RbAuI₂Br (C2/m) | r2SCAN+rVV10 | computed direct gap Eg^dir: 0.46 eV | computed band gap with SOC: 0.34 eV
rock-salt CaTe (Fm-3m) | r2SCAN+D4 | computed direct gap Eg^dir: 3.04 eV
cubic Sr₂MgWO₆ | HSE06 | computed direct gap Eg^dir: 4.41 eV | computed band gap with SOC: 4.31 eV | computed Eg^dir (with SOC): 4.31 eV [experiment: Sr2MgWO6 (I4/m): optical gap = 3.6 eV (at room temperature, from the onset of optical absorption), optical gap = 3.6 eV (onset of absorption, approximate)]
AgMgInSe₃ (Cm) | HSE06 | computed direct gap Eg^dir: 1.23 eV
SrSn2P2 (R-3m) | HSE06 | computed direct gap Eg^dir: 0.23 eV | ρ: 4.93 g/cm^3 | energy above the lowest-energy combination of other phases: 0 meV/atom
Hg₂InF₈ (C2/m) | HSE06 | computed direct gap Eg^dir: 0.83 eV | computed band gap with SOC: 0.84 eV
CrSb(SeO₃)₄ (P2₁/c) | HSE06 | computed direct gap Eg^dir: 4.05 eV | computed band gap with SOC: 3.97 eV
Zn3Mn3O8 (C2/m) | r2SCAN | computed direct gap Eg^dir: 0.60 eV
BaZn₂H₆ (C2/m) | HSE06 | computed direct gap Eg^dir: 4.02 eV | computed band gap with SOC: 3.16 eV
FrPbCl₃ (P4/mbm) | HSE06 | computed direct gap Eg^dir: 2.86 eV | computed band gap with SOC: 1.72 eV | computed Eg^dir (with SOC): 1.72 eV
LiLuF4 (I41/a) | HSE06 | computed direct gap Eg^dir: 10.02 eV [experiment: band gap = 10.4 eV (scheelite, single crystal)]
Sr₆MgW₄O₁₈ (P1) | HSE06 | computed direct gap Eg^dir: 1.86 eV
schafarzikite-type ZnSb₂O₄ | HSE06 | computed direct gap Eg^dir: 3.66 eV | computed band gap with SOC: 3.62 eV
YScN₂ (R3̄m) | HSE06 | computed direct gap Eg^dir: 1.71 eV
KNdS2 (R-3m) | HSE06 (remark: 4f levels left out) | computed direct gap Eg^dir: 3.65 eV